orthorhombic Y3Cu2Ga3 [Cmcm] by r2SCAN meta-GGA -> elastic constant (C44) 42.6 GPa, elastic constant (C55) 61.7 GPa, elastic constant (C66) 50.1 GPa
Ba3ScBi2O9 [P-3m1], In substituting for Bi, 1 in 4 by SCAN (remark: doubtful: the average over energy may be far from the value at the Fermi level itself, and can even change the other way) -> density of states within about 0.4 eV of the Fermi level 0.170 states/eV per atom
trigonal MgZnSeS [P3m1], Mg vacancy, under the most favorable growth conditions for the defect by r²SCAN with HSE06 band edges -> formation energy with Fermi level at valence band top (charge +3) 0.80 eV, formation energy with Fermi level at valence band top (charge +2) 0.83 eV, formation energy with Fermi level at valence band top (charge -1) 2.77 eV, formation energy with Fermi level at valence band top (charge -2) 4.69 eV
cubic MgNiRhAl [F-43m] by r2SCAN meta-GGA -> nearest neighbours (Mg–Ni) 2.58 Å, nearest neighbours (Mg–Rh) 2.58 Å, nearest neighbours (Ni–Al) 2.58 Å
hexagonal PrCuPb [P6_3/mmc] by r²SCAN with spin–orbit coupling (remark: The undoped crystal's own electrons and holes change the coefficient by 10 μV/K or more up to 10²¹ per cm³ at 300 K, up to 10²¹ at 600 K and up to 10²¹ at 900 K, and the second set's often at heavier doping and lower temperature too. Those values, of which some even have their sign reversed, hang on the overlap, and on giving electrons and holes the same relaxation time. r2SCAN can close a real gap. In the DFT code and without spin-orbit coupling, HSE06 gives these bands no gap) -> undoped conductivity over relaxation time (300 K) 120 ×10¹⁸ per Ω m s, undoped conductivity over relaxation time (600 K) 120 ×10¹⁸ per Ω m s, undoped conductivity over relaxation time (900 K) 120 ×10¹⁸ per Ω m s
Hf3ZrAs2P2 [P3m1] by r2SCAN meta-GGA -> unscreened plasma energy of free electrons 3.08 eV, least unscreened plasma energy over polarisations 2.39 eV, lowest plasmon 19.35 eV, sunlight absorbed by an opaque piece 46 %, daylight through a 10 nm film 26 %, width of hyperbolic range 0.00 eV
Mg2Al2Se5 [P-3m1] by r²SCAN+rVV10 -> field gradient Vzz (Mg) -0.028 ×10²¹ V/m², field gradient's asymmetry (Mg) 0.00, quadrupole coupling size (Mg) 0.136 MHz, highest NQR line (Mg) 0.041 MHz, field gradient Vzz (Al) -2.32 ×10²¹ V/m², field gradient's asymmetry (Al) 0.00
Fm-3m Co (110)/P4_2/mnm RuO2 (100) by r²SCAN+rVV10 -> work of separation 2.95 J/m², shortest distance across 1.89 Å
cubic Li2ZnSn [Fm-3m] by r2SCAN meta-GGA -> volume 16.7 Å³/atom; vs expt.: volume 18.38 Å³/atom (diffraction)
Na2FeS2 [Ibam] by r2SCAN meta-GGA -> mean Bader basin volume (Na) 9.7 Å³, mean Bader basin volume (Fe) 12.4 Å³, mean Bader basin volume (S) 34.9 Å³
tetragonal LaZn2Al2 [I4/mmm] by r2SCAN meta-GGA -> plasma energy 4.8 eV, root mean square Fermi speed 0.76 ×10⁶ m/s, coupling weighted logarithmic mean phonon energy 16 meV, coupling weighted root mean square phonon energy 21 meV, lambda times mean square phonon energy 120 meV², phonon energy below which half of lambda lies 15 meV
tetragonal Ti4Cu3Au [P4mm] by r2SCAN meta-GGA -> calculated band gap with spin-orbit coupling 0.00 eV
tetragonal In2SbSe [P4/mmm] by r2SCAN meta-GGA -> formation energy -0.36 eV/atom
hexagonal Ti3SiC2 [P6_3/mmc] by r2SCAN meta-GGA -> unscreened plasma energy of free electrons 4.29 eV, least unscreened plasma energy over polarisations 4.02 eV, lowest plasmon 18.20 eV, sunlight absorbed by an opaque piece 46 %, daylight through a 10 nm film 22 %, width of hyperbolic range 0.00 eV
rhombohedral PbZr(BO3)2 [R-3c] by r2SCAN meta-GGA -> field gradient Vzz (B) 2.71 ×10²¹ V/m², field gradient's asymmetry (B) 0.00, quadrupole coupling size (B) 2.66 MHz, highest NQR line (B) 1.33 MHz, field gradient Vzz (O) -5.10 ×10²¹ V/m², field gradient's asymmetry (O) 0.96
LiMgZnCoMn2O8 [P212121] by r²SCAN+U -> density 4.78 g/cm³, energy above competing phases 2 meV/atom